DFT results

tetragonal Zr₂AuAl₂ intermetallic (space group P4/mbm, tetragonal) by DFT (r2SCAN) -> calculated Eg (with SOC) 0.00 eV
Bi2SeCl (space group R-3m) by hybrid DFT (HSE06) -> calculated Eg (with SOC) 0.00 eV
AgGaSSe (space group I-42d), random alloy by hybrid DFT (HSE06) -> calculated Eg (with SOC) 1.76 eV, calculated Eg bowing factor 0.18 eV [lab value: AgGaSSe (alloy, I-42d): band gap = 2.33 eV (nanostructure, UV-vis absorption edge extrapolation)]
tetragonal LaTeS (space group P4/nmm, tetragonal) by hybrid DFT (HSE06) -> calculated Eg (with SOC) 0.00 eV
monoclinic Ba₄SbBr₃ (space group P2/c, monoclinic) by hybrid DFT (HSE06) -> calculated Eg (with SOC) 0.00 eV
tetragonal HfNi₁₂Zn₃ intermetallic (space group P4/mmm, tetragonal) by DFT (r2SCAN) -> calculated Eg (with SOC) 0.00 eV
W2Rh9Ga (space group P4/mmm) by DFT (r2SCAN) -> calculated Eg (with SOC) 0.00 eV
monoclinic Ca₃₆N₁₁Te₁₈F (space group C2, monoclinic) by HSEsol -> calculated Eg (with SOC) 0.85 eV, theoretical density 4.04 g cm⁻³, energy relative to competing phases 21 meV per atom
Sr2PtZn2 (space group C2/m) by DFT (r2SCAN) -> calculated Eg (with SOC) 0.00 eV
CuBSe₁.₇₈₁S₀.₂₁₉ (space group I4̄2d, tetragonal), random substitutional alloy by hybrid DFT (HSE06) -> calculated Eg (with SOC) 2.36 eV, calculated Eg bowing factor 0.50 eV
monoclinic Ba₈Ca₈La₈Bi₇SbO₄₈ (space group C2/m, monoclinic) by r2SCANh -> calculated Eg (with SOC) 3.67 eV, theoretical density 6.66 g cm⁻³, energy relative to competing phases 9 meV per atom
CsPbFe2Cl8 (space group P-1) by r2SCAN+U+rVV10 -> calculated Eg (with SOC) 0.00 eV
La4OsRhCl2 (space group P2/m) by r2SCAN+rVV10 -> calculated Eg (with SOC) 0.00 eV
Sr₂LuRuO₆ double perovskite by hybrid DFT (HSE06) -> calculated Eg (with SOC) 2.32 eV
Ba2NiCuSb2 (space group P-6m2) by r2SCAN+rVV10 -> calculated Eg (with SOC) 0.00 eV
monoclinic calcium lead bromide (Ca₅PbBr₁₂) (space group C2/m, monoclinic) by hybrid DFT (HSE06) -> calculated Eg (with SOC) 4.11 eV